Compound & Space group & System & measured & Method & Compression modulus [GPa] \\
\hline
barium vanadium oxide (BaV₇O₉) & P4/mmm, no. 123 & - & - & r²SCAN+U & 166 \\
GeSi₄Sn & P3m1, no. 156 & - & - & GFN1-xTB (tight binding) & 74 \\
titanium tungsten molybdenum carbide (Ti₂WMoC₃) & Cm, no. 8 & - & - & r²SCAN & 249 \\
Ba-Sr-Zn compound Ba₂SrZn & P4/mmm, no. 123 & - & - & r²SCAN & 14 \\
potassium strontium orthophosphate (KSrPO₄) & Pnma, no. 62 & - & bulk modulus 60 GPa (orthorhombic, high-pressure powder XRD) & r²SCAN & 69 \\
beryllium zinc boride (BeZnB) & F4̄3m, no. 216 & - & - & SevenNet-l3i5 (machine-learned potential) & 136 \\
hafnium titanium tin carbide (HfTi₂SnC) & P4/mmm, no. 123 & - & - & r²SCAN & 151 \\
B₄BaO₁₂Ti₃ & C2, no. 5 & - & - & r²SCAN+U & 149 \\
orthorhombic NdCoO3 & Pnma & - & bulk modulus 165 GPa (295 K, lattice parameters under high pressure) & r²SCAN+U & 200 \\
Nd-Zn compound Nd₃Zn₁₁ & Immm, no. 71 & - & - & r²SCAN & 78 \\
Ge₃Se₁₀Zn₄ & I4̄2d, no. 122 & - & - & r²SCAN+rVV10 & 41 \\
Bi2GeTe4 & R-3m & - & - & r²SCAN+rVV10 & 32 \\
MoFe2B4 & Immm & - & - & r²SCAN & 261 \\
ZnBe2Si3N6 & C2 & - & - & r²SCAN & 231 \\
Be₃Mn₄O₁₂SSi₃ & P4̄3n, no. 218 & - & bulk modulus 111 GPa (helvite, single crystal, single-crystal compression) & PET-OMat, Reuss's bound at 300 K, on a structure that the potential relaxed and DFT didn't & 107 \\
lanthanum aluminum silicide (LaAl₂Si₂) & P3̄m1, no. 164 & - & - & r²SCAN & 77 \\
ordered Mg₀.₂₅Zn₀.₇₅O & Pmn2₁, no. 31 & - & - & r²SCAN & 143 \\
gold vanadium oxide (AuV₂O₆) & P1̄, no. 2 & - & - & r²SCAN+U & 43 \\
Cu₃SbSe₄ & I4̄2m, no. 121 & - & - & BLYP & 48 \\
Rb3KBa4Ti4Nb4O24 & R3m & - & - & r²SCAN & 107 \\
corundum-type Mg₄O₉Ta₂ & P3̄c1, no. 165 & - & - & r²SCAN & 163 \\
Nb2Se3 & P21/m & - & - & r²SCAN+rVV10 & 81 \\
Ba-Mg-Au compound BaMg₂Au₂ & I4/mmm, no. 139 & - & - & r²SCAN & 48 \\
CaMg2Au & Cmcm & - & - & r²SCAN & 47 \\
lanthanum iron nitride (La₂FeN₃) & C2/c, no. 15 & - & - & r²SCAN & 126 \\
Cu₂HgS₃SeSi & Cm, no. 8 & - & - & r²SCAN & 76 \\
CaNSb & P2₁/m, no. 11 & - & - & r²SCAN & 58 \\
Mg-Zr-Zn compound MgZr₂Zn₆ & P6/mmm, no. 191 & - & - & r²SCAN & 96 \\
zinc beryllium oxide (Zn₃BeO₄) & I4̄2m, no. 121 & - & - & r²SCAN & 166 \\
yttrium ruthenium silicide (YRuSi) & Pnma, no. 62 & - & - & r²SCAN & 138 \\
hafnium zirconium nitride (HfZr₂N) & Immm, no. 71 & - & - & PBEsol & 146 \\
AlB2-type MgB2 & P6/mmm & on the r2SCAN structure & bulk modulus 142.5 GPa (ceramic, resonant ultrasound spectroscopy) & RPA & 146 \\